Simulation summary

Sr2LaIrO6 in P21/c by DFT-r2SCAN → relative change in magnetic moment per unit volumetric strain, (dM/M)/(dV/V) 0.05, K 134 GPa
CaLa2Ga2 in P4/mbm by DFT-r2SCAN → relative change in magnetic moment per unit volumetric strain, (dM/M)/(dV/V) -0.33, K 46.0 GPa
LaCoZn2 in Cmcm by DFT-r2SCAN → relative change in magnetic moment per unit volumetric strain, (dM/M)/(dV/V) 1.80, K 72.8 GPa
CoRu3Ga4 in P4/mmm by DFT-r2SCAN → relative change in magnetic moment per unit volumetric strain, (dM/M)/(dV/V) 5.55, K 206 GPa
CeCuSe2 in P21/c by DFT-r2SCAN → relative change in magnetic moment per unit volumetric strain, (dM/M)/(dV/V) 0.15, K 62.6 GPa
Y6PdS4 in Cmcm by DFT-r2SCAN → relative change in magnetic moment per unit volumetric strain, (dM/M)/(dV/V) 0.47, K 85.3 GPa
NbCo3Al2 in P4/mmm by DFT-r2SCAN → relative change in magnetic moment per unit volumetric strain, (dM/M)/(dV/V) 3.48, K 158 GPa
LaCrAl5 in P4/mmm by DFT-r2SCAN → relative change in magnetic moment per unit volumetric strain, (dM/M)/(dV/V) 0.85, K 70.6 GPa
Cr3NiAs4 in P2/m by DFT-r2SCAN → relative change in magnetic moment per unit volumetric strain, (dM/M)/(dV/V) 0.91, K 106 GPa
Cr(BF4)F in C2/c by r2SCAN+U → relative change in magnetic moment per unit volumetric strain, (dM/M)/(dV/V) 0.01, K 10.0 GPa
SrFeGe2 in P21/m by DFT-r2SCAN → relative change in magnetic moment per unit volumetric strain, (dM/M)/(dV/V) 0.89, K 61.3 GPa
MnTe2 in Pnnm by DFT-r2SCAN → relative change in magnetic moment per unit volumetric strain, (dM/M)/(dV/V) 0.31, K 36.3 GPa; vs experimental value: bulk modulus = 36 GPa (marcasite)
SrMnSi in P4/nmm by DFT-r2SCAN → relative change in magnetic moment per unit volumetric strain, (dM/M)/(dV/V) 0.27, K 46.1 GPa
La4RuGe in C2/c by DFT-r2SCAN → relative change in magnetic moment per unit volumetric strain, (dM/M)/(dV/V) 4.77, K 33.7 GPa
Ni2MnAl in Fm-3m by DFT-r2SCAN → relative change in magnetic moment per unit volumetric strain, (dM/M)/(dV/V) 0.56
Fe5Sn7 in I4mm by DFT-r2SCAN → relative change in magnetic moment per unit volumetric strain, (dM/M)/(dV/V) 1.04, K 63.8 GPa
Co2Rh3Pt4 in C2/m by DFT-r2SCAN → relative change in magnetic moment per unit volumetric strain, (dM/M)/(dV/V) 1.29, K 233 GPa
YPd2F8 in C2/m by DFT-r2SCAN → relative change in magnetic moment per unit volumetric strain, (dM/M)/(dV/V) 0.52, K 32.1 GPa
Fe3Ni13 in P-6m2 by DFT-r2SCAN → relative change in magnetic moment per unit volumetric strain, (dM/M)/(dV/V) 0.52, K 212 GPa
Zr3Fe2Rh in P4/mmm by DFT-r2SCAN → relative change in magnetic moment per unit volumetric strain, (dM/M)/(dV/V) 3.32, K 132 GPa
SrCrN2 in Cmce by DFT-r2SCAN → relative change in magnetic moment per unit volumetric strain, (dM/M)/(dV/V) 0.94, K 92.2 GPa
FePt in I41/amd by DFT-r2SCAN → relative change in magnetic moment per unit volumetric strain, (dM/M)/(dV/V) 0.48, K 209 GPa; vs experimental value: FePt (L1_0 tetragonal, P4/mmm): bulk modulus = 231 GPa (300 K, high-pressure synchrotron powder XRD)
CrNi9Si2 in P4/mmm by DFT-r2SCAN → relative change in magnetic moment per unit volumetric strain, (dM/M)/(dV/V) 3.06, K 225 GPa
Mg5TiIn2 in Amm2 by DFT-r2SCAN → relative change in magnetic moment per unit volumetric strain, (dM/M)/(dV/V) 0.96, K 52.2 GPa